DFT results

With Boltzmann equation in PET-MAD, on a structure that the potential relaxed and DFT didn't, we obtain for LaLuSc$_2$O$_6$ [Pmc2$_1$] (temperature: 300) a coherence (tunnelling) conductivity normalised to total κ$_L$ at 300 K (BTE, MLIP force constants) of 31.00 %, a 4-phonon scattering normalised by total scattering for heat-transporting modes at 300 K (phonon Boltzmann equation, MLFF) of 10.0 %, a cutoff MFP giving half of the total lattice thermal conductivity at 300 K by the BTE with a machine-learned force field of 6.2 nm, a lattice thermal conductivity κ$_a$ at 300 K (Boltzmann transport, ML potential) of 1.50 W/(m·K), a BTE-calculated LTC along the b axis at 300 K using a machine-learning force field (MLFF) of 2.11 W/(m·K) and a phonon thermal conductivity along the c axis at 300 K from the BTE with an ML potential of 1.71 W/(m·K).

With r2SCAN + SOC, we obtain for Fe2PdAl3 [P4/mmm] a magnetic anisotropy constant K of 1.41 MJ/m³ and a MAE of 0.34 meV per magnetic atom.

With r2SCAN, we obtain for KAgAlF$_6$ [C2] a magnetic moment of 0.1 μ_B/atom.

With r2SCAN+rVV10, we obtain for MnCo2AuN [P4/mmm] a density of states within about 0.2 eV of the Fermi energy of 0.482 states/eV per atom, a spin polarisation near the Fermi level of -55.18 % and a largest on-site spin moment of 3.350 μ_B.

With HSE06, we obtain for YGaN$_2$ [P$\bar{4}$m2] (+1% strain along the [100] axis, no transverse cell relaxation) a calculated band gap of 1.6 eV.

Calculations on Y$_3$Ir$_2$PtZn$_3$ [P$\bar{6}$2m] with r2SCAN yield a 4d-projected electron count per Y site in the occupied bands of 2.2, a band center ε_4d − E$_F$ of occupied Y states of -2.82 eV, a 5d-projected electron count per Ir site in the occupied bands of 8.3, a band center ε_5d − E$_F$ of occupied Ir states of -2.48 eV, a 5d-projected electron count per Pt site in the occupied bands of 9.3 and a band center ε_5d − E$_F$ of occupied Pt states of -3.48 eV.

Calculations on BiSb$_3$Te$_6$ [R$\bar{3}$m] with r2SCAN+rVV10 yield a pressure shift rate of the highest-frequency vibrational mode of 2.1 cm-1/GPa, a Grueneisen coefficient of the highest-lying vibrational mode of 0.30, a minimum phonon Gruneisen parameter with a low-frequency cutoff of 50 cm-1 of 0.1 and a bulk modulus of elasticity of 28 GPa. Experimentally, BiSb3Te6 (alloy, R-3m) has a bulk modulus of 39 GPa (ultrasonic pulse-echo).

With HSE06, we obtain for KRhF$_5$ [Imma] a maximum magnitude of the atomic-sphere moment μ(Rh) of 0.59 μ_B.